{"compound": "Zr2Pd2GaBi", "space_group": "I-42d, tetragonal", "system": "(101) slab, a half-occupied layer of Pd termination above ZrBi, Pd and ZrGa, from the bulk band edges", "method": "r²SCAN", "surface electron affinity [eV]": 3.6}
{"compound": "PaGeSe", "space_group": "I4/mmm, tetragonal", "method": "r²SCAN", "largest spin moment within a sphere [μB]": 0.34}
{"compound": "SrBi2O6", "space_group": "P-31m, trigonal", "system": "bismuth self-interstitial", "method": "DD-RSH-CAM", "transition level above valence band (+3/+2) [eV]": 3.02, "transition level below conduction band (+3/+2) [eV]": 1.05, "transition level above valence band (+2/+1) [eV]": 3.08, "transition level below conduction band (+2/+1) [eV]": 0.99, "transition level above valence band (+1/0) [eV]": 4.02, "transition level below conduction band (+1/0) [eV]": 0.05}
{"compound": "Lu2Ni3Si5", "space_group": "Ibam, orthorhombic", "method": "r²SCAN", "absorption of a small sphere in water (400 to 700 nm) [μm²/μm³]": 13, "absorption of a small sphere in water (700 to 1350 nm) [μm²/μm³]": 5.8}
{"compound": "Zr5Ru4Au", "space_group": "P4/mmm, tetragonal", "method": "r²SCAN", "plasma frequency [eV]": 3.98, "rms Fermi velocity [×10⁵ m/s]": 5.18, "resistivity times mean free path [×10⁻¹⁶ Ω m²]": 17.5, "lowest plasma frequency [eV]": 2.57, "highest plasma frequency [eV]": 4.52, "resistivity times mean free path along best axis [×10⁻¹⁶ Ω m²]": 13.7}
{"compound": "Fm-3m ZrN(100) on I41/amd HfSiO4(101), fit 2", "method": "r2SCAN+rVV10", "remark": "this method failed a lab check: work of separation", "work of separation [J/m²]": 1.72}
{"compound": "La2S2Te", "space_group": "Immm", "method": "GGA-PBEsol", "lowest optical phonon at the zone centre (negative if imaginary) [cm⁻¹]": 27.49}
{"compound": "NiAl(110) on TiO2-ended SrTiO3(001) (cubic perovskite structure)", "method": "r2SCAN+rVV10", "remark": "this method failed a lab check: a work of adhesion's change between two substrates", "work of separation [J/m²]": 1.41, "work of adhesion (at most twice the metal's surface energy) [J/m²]": 1.41, "contact angle [degrees]": 107}
{"compound": "CaLaPdZn", "space_group": "Amm2", "method": "r²SCAN", "mean interband ε2 from 800 to 2500 nm": 47}
{"compound": "CaBiO2Br", "space_group": "P21/m, monoclinic", "method": "r²SCAN", "field gradient Vzz (Ca) [×10²¹ V/m²]": 2.74, "field gradient's asymmetry (Ca)": 0.94, "quadrupole coupling size (Ca) [MHz]": 2.71, "highest NQR line (Ca) [MHz]": 0.525, "field gradient Vzz (Bi) [×10²¹ V/m²]": -53.1, "field gradient's asymmetry (Bi)": 0.41}
{"compound": "Cs2CuICl6", "space_group": "I4/mmm, tetragonal", "method": "r2SCAN+rVV10 shifted to the HSE06 gap", "refractive index at 589 nm (across c)": 0.15, "refractive index at 589 nm (along c)": 2.41}
{"compound": "SrAg2ZnIn", "space_group": "Imm2", "method": "r²SCAN", "electrons per atom (filled shells, Ag 4d)": 9.9, "band centre from the Fermi level (filled shells, Ag 4d) [eV]": -5.01, "electrons per atom (filled shells, Zn 3d)": 10, "band centre from the Fermi level (filled shells, Zn 3d) [eV]": -7.49, "electrons per atom (filled shells, In 5s)": 1.6, "band centre from the Fermi level (filled shells, In 5s) [eV]": -5.44}
{"compound": "Ba3ZnIrO6", "space_group": "C2/c, monoclinic", "method": "r²SCAN", "electrons per atom (filled shells, O 2p)": 5.1, "band centre from the valence band top (filled shells, O 2p) [eV]": -3.53}
{"compound": "C13H10NO2P", "space_group": "C2, monoclinic", "method": "r2SCAN+rVV10", "field gradient Vzz (P) [×10²¹ V/m²]": 4.85, "field gradient's asymmetry (P)": 0.13, "field gradient Vzz (N) [×10²¹ V/m²]": -6.15, "field gradient's asymmetry (N)": 0.36, "quadrupole coupling size (N) [MHz]": 3.04, "highest NQR line (N) [MHz]": 2.55}
{"compound": "PbMg2CdZn2Se6", "space_group": "Cm", "method": "GGA-PBEsol", "volume [Å³/atom]": 26}
{"compound": "Sc6Fe3Zn3B2C", "space_group": "C2/m", "method": "GGA-PBEsol", "density of states within about 0.4 eV of the Fermi level [states/eV per atom]": 0.656, "largest spin moment on one atom [μB]": 0.214}
{"compound": "phenakite (Be2SiO4)", "method": "rVV10", "isotropic shear modulus [GPa]": 96.1, "isotropic Young's modulus [GPa]": 244, "isotropic Poisson's ratio": 0.271, "elastic constant C11 [GPa]": 310, "elastic constant C12 [GPa]": 130, "elastic constant C13 [GPa]": 85.7, "experiment": "shear modulus = 98.9 GPa (isotropic average of measured elastic constants), C11 = 341.9 GPa (phenacite, single crystal, 298 K), C12 = 148 GPa (phenacite, single crystal, 298 K), C13 = 136 GPa (phenacite, single crystal, 298 K)"}
{"compound": "melt-quenched amorphous LaAlO (atomic ratio La:Al:O = 20:20:60)", "system": "boron at the aluminum position, site-to-site average", "method": "HSE06", "remark": "this method missed its lab check; a learned potential made the glass", "vertical level above valence band (charge +1 to 0) [eV]": 2.60, "vertical level below conduction band (charge +1 to 0) [eV]": 2.67}
{"compound": "Ba2InO3F", "space_group": "P4/nmm, tetragonal", "system": "electrons", "method": "HSE06+SOC", "Seebeck coefficient at 900 K (doping 1e+18 per cm³) [μV/K]": -527, "Seebeck coefficient at 900 K (doping 1e+19 per cm³) [μV/K]": -331, "Seebeck coefficient at 900 K (doping 1e+20 per cm³) [μV/K]": -156}
{"compound": "KCoFe(PO4)2", "space_group": "P21/c, monoclinic", "method": "r2SCAN+U", "hole mass (along a) [m_e]": 7.0}
{"compound": "Na2LiPuCl6", "space_group": "R3, rhombohedral", "method": "r2SCAN+rVV10", "distance to the next valence band of its spin [eV]": 0.23, "distance to the valence top of the other spin [eV]": 2.55}
{"compound": "MnNi6Ir", "space_group": "P4/mmm, tetragonal", "method": "r2SCAN+SOC", "magnetic anisotropy constant [MJ/m³]": 6.25, "magnetic anisotropy energy [meV per magnetic atom]": 0.51, "magnetic anisotropy field [T]": 13, "magnetic hardness parameter": 2.26, "bound on the energy product [kJ/m³]": 305, "spin magnetisation [T]": 1.24}
{"compound": "wolframite InNbO4(11-1) on a monoclinic Rb2PaF7(001) substrate", "method": "r2SCAN+rVV10 with HSE06 band edges", "valence offset (film less substrate) [eV]": 1.83, "conduction offset (film less substrate) [eV]": 0.778}
{"compound": "LiPaSe3", "space_group": "C2/c", "method": "r2SCAN+rVV10", "energy above hull [meV/atom]": 33, "cohesive energy [eV/atom]": 4.79, "density [g/cm³]": 5.79, "formation energy with spin-orbit coupling [eV/atom]": -1.485}